Crystal, Space group, System, Functional, Result, measured
gallium phosphide (GaP), -, +0.75% (001) biaxial strain, PBE+rVV10L, theoretical E_g^dir 1.542 eV, unstrained GaP (F-43m): smallest direct gap = 2.74 eV
LiCrGe2O6, R3, -, r2SCAN meta-GGA, enthalpy of formation -2.01 eV/atom, -
lanthanum scandate (LaScO₃), No. 187, -, DFT (PBEsol), "lowest optical-branch frequency at the BZ center (negative for an imaginary mode) 109.1 1/cm; lattice thermal conductivity (κ_xx + κ_yy + κ_zz)/3 at 300 K 9.956 W/(m·K); κ_L perpendicular to c at 300 K 8.901 W/(m·K); lattice thermal conductivity in the c direction at 300 K 12.06 W/(m·K); directionally averaged lattice thermal conductivity at 300 K without isotope scattering 9.959 W/(m·K); orientationally averaged electronic relative permittivity ε_r,∞ 4.006", -
Ra₃CoO₅, No. 140, -, r²SCAN+U, enthalpy of formation -2.27 eV/atom, -
MgTi₂Tc, No. 225, -, r2SCAN meta-GGA, enthalpy of formation -0.15 eV/atom, -
RbCuZnTe₂, No. 119, -, HSEsol, cell volume per atom 27.6 Å3/atom, -
trigonal cesium antimony chloride, No. 150, -, DFT (PBE), ρ_calc 3.15 g/cm3; formation energy with respect to competing phases -73 meV/atom; cohesive energy E_c 2.93 eV/atom, -
cubic zinc hexafluorozirconate, -, -, r2SCAN meta-GGA, ρ_calc 3.44 g/cm3; formation energy with respect to competing phases 19 meV/atom; cohesive energy E_c 5.04 eV/atom, -
TlLaSe2, P63/mmc, -, HSE06 hybrid DFT, theoretical E_g 2.13 eV, -
CuBe2AlTe4, P-42m, (110) surface, r²SCAN+rVV10, VBM depth below vacuum (semi-local functional) 5.07 eV; surface EA (semi-local DFT) 3.55 eV, -
ordered Se₂I₀.₅Br₀.₅, No. 1, -, rev-vdW-DF2, ρ_calc 4.97 g/cm3; formation energy with respect to competing phases 32 meV/atom, -
RuPt₃, No. 221, "double counting: fixed, kelvin: 600", "PBEsol+DMFT at 600 K with a fixed double counting, paramagnetic", "DMFT spectral gap in the paramagnetic state 0.0 eV; DMFT quasiparticle mass enhancement m*/m_b 1.1; Sommerfeld parameter γ per f.u. in dynamical mean-field theory (DMFT) 17.1 mJ/(mol K²); max. long-lived local moment m_z (DMFT, PM phase) 0.4 μB; largest unscreened (instantaneous) local moment along one axis within DMFT 1.66 μB", -
WMoCl4, Cm, -, r²SCAN+U+rVV10, enthalpy of formation -0.83 eV/atom, -
LiMgPdSi, No. 216, -, r2SCAN meta-GGA, cell volume per atom 14.2 Å3/atom, -
K6BiSbO8, P2, -, DFT (PBEsol), ρ_calc 4.304 g/cm3; mean nearest-neighbor separation 2.256 Å; cell parameter a 5.835 Å; b lattice parameter 7.381 Å; unit-cell edge length c 6.561 Å; angle β between the conventional lattice vectors a and c 108.8 degrees, -
K₂TlCl₃, No. 63, -, r²SCAN+rVV10, ρ_calc 3.57 g/cm3; formation energy with respect to competing phases 13 meV/atom; cohesive energy E_c 3.27 eV/atom, -
CuAu-ordered GaSb₀.₅As₀.₅, No. 115, -, PET-OMAD-S (machine-learned potential), v_t (polycrystal) 2.447 km s⁻¹; θ_D from elastic constants 274.5 K, -
Hg2As3Br, C2/c, -, r²SCAN+rVV10, ρ_calc 7.68 g/cm3; formation energy with respect to competing phases -33 meV/atom; cohesive energy E_c 2.23 eV/atom, -
Rb2Co3S4, Ibam, -, r2SCAN meta-GGA, spin polarisation of the current along its most favourable direction 0.0 %; maximum altermagnetic splitting ΔE_max 0.00 eV; mean altermagnetic band splitting 0.000 eV; energy of the lowest non-altermagnetic order relative to the lowest altermagnetic order -59.1 meV per magnetic atom, -
HgHfCl₄, No. 15, -, optB86b-vdW, magnetization M 0.00 μB per atom, -
(100) AgGaSnS₄ surface, No. 82, -, band alignment in G0W0 (on r²SCAN's bands), surface ionization energy (G0W0) 7.52 eV; G0W0 electron affinity of the most stable surface 4.71 eV, -
TiTaN2, P-6m2, -, DFT (PBEsol), lowest optical-branch frequency at the BZ center (negative for an imaginary mode) 182.3 1/cm; e-ph resistivity at 300 K (I ∥ ab) 31.00 micro-ohm cm; phonon-limited electrical resistivity ρ_c at 300 K 13.02 micro-ohm cm; λ 0.411; electronic MFP λ_e (T = 300 K) 5.889 nm, -
rutile tin dioxide, -, [001] axis strained uniaxially by +0.5%, DFT (PBEsol), theoretical E_g 0.84 eV, "unstrained SnO2 (P42/mnm): band gap = 3.6 eV (300 K, optical)"
"Ru/Ir(111) at +1% strain, 150 °C", -, -, VASP (RPBE), ε_d − E_F -1.39 eV; min. ΔE_ex with the 2nd layer -0.54 eV; M–CO stretching frequency of atop CO 477 1/cm; thermal desorption temperature 504 K, -